crystal  space group  case  theory  remark  result  measured
titanium disulfide  P-3m1  two-dimensional (2D) nanosheet, 1-layer slab  LDA  -  cleavage energy 0.37 J/m2  -
LuS3  Cmcm  -  r2SCAN+rVV10  -  volume 18.7 Å³/atom  -
MgScAlO4  R3m  -  HSE06  -  theoretical least direct gap 6.13 eV; density 3.54 g/cm³; energy above competing phases 53 meV/atom  -
PbFCl-type CaFCl  -  biaxially strained by +3% in the (001) plane  PBEsol  -  strain normal to the (001) plane -3.503 %  -
HfNi3Au2  Pmn2_1  -  r2SCAN  -  density 14.62 g/cm³; energy above competing phases -17 meV/atom; cohesive energy 4.89 eV/atom; states at Fermi level 0.52 per eV per atom  -
LaYAl2O6  R32  -  LAK  -  mean electron effective mass 1.23 m_e  -
Sm2Rh2Sn  P4/mbm  -  r2SCAN  -  volume 21.8 Å³/atom  -
LaIrSi3  I4mm  biaxially strained by -2% in the (001) plane  PET-OMat-S (machine-learned potential)  -  volume 17.8 Å³/atom  unstrained LaIrSi3 (I4mm): volume = 17.99 Å³/atom (diffraction)
Al4N3P  P-6m2  -  r2SCAN+rVV10  -  hole mass (harmonic mean over directions) 0.203 m_e  -
B3As2Bi  P3m1  -  PBEsol  -  elastic constant C33 279.1 GPa; elastic constant C44 84.64 GPa; Poisson's ratio (Hill average) 0.173; longitudinal speed of sound in a polycrystal 5.926 km/s; transverse speed of sound in a polycrystal 3.728 km/s; elastic Debye temperature 487.8 K  -
iron antimonate  I4_1md  double counting: following, kelvin: 600  PBEsol+DMFT at 600 K, paramagnetic  -  paramagnet's gap by DMFT 1.9 eV; paramagnet's largest lasting local moment along one axis by DMFT 4.7 μB; largest instantaneous local moment along one axis by DMFT 4.74 μB  -
GdAu3  Pmmn  -  r2SCAN  -  formation energy -0.72 eV/atom  -
Cd2GeSe4  I-4  -  r2SCAN+rVV10  without LO-TO splitting  highest zone-center phonon frequency 284 cm-1  -
LiPbCl3  R3c  -  r2SCAN  -  electronic permittivity 3.81  -
Tl2Cu3Pd3O8  C2/c  -  HSE06+D3  -  largest atomic moment 0.68 μB; magnetisation 0.00 T  -
GeSiAs2O7  P1  -  r2SCAN+rVV10  -  theoretical band gap 4.55 eV  -